Computed values

Within DFT (PBEsol), Pt (at 10 GPa) is found to have a mean coefficient of linear thermal expansion at T = 300 K of 6.776 ×10⁻⁶ K⁻¹, a Grüneisen constant γ at 300 K of 2.432, a molar heat capacity at constant pressure and 300 K of 25.49 J/(mol K) and a S at 298.15 K of 38.88 J/(mol K). When Pt (Fm-3m) at ambient pressure is measured, the Grüneisen parameter is 2.54 (derived from expansion, compressibility and heat capacity), the heat capacity is 25.9 J/(mol K) (historical 1819 measurement) and the standard entropy is 41.6 J/(mol K) (298.15 K, evaluated compilation). When Pt (fcc, Fm-3m) at ambient pressure is measured, the linear thermal expansion coefficient is 8.9 10⁻⁶/K (293 to 313 K).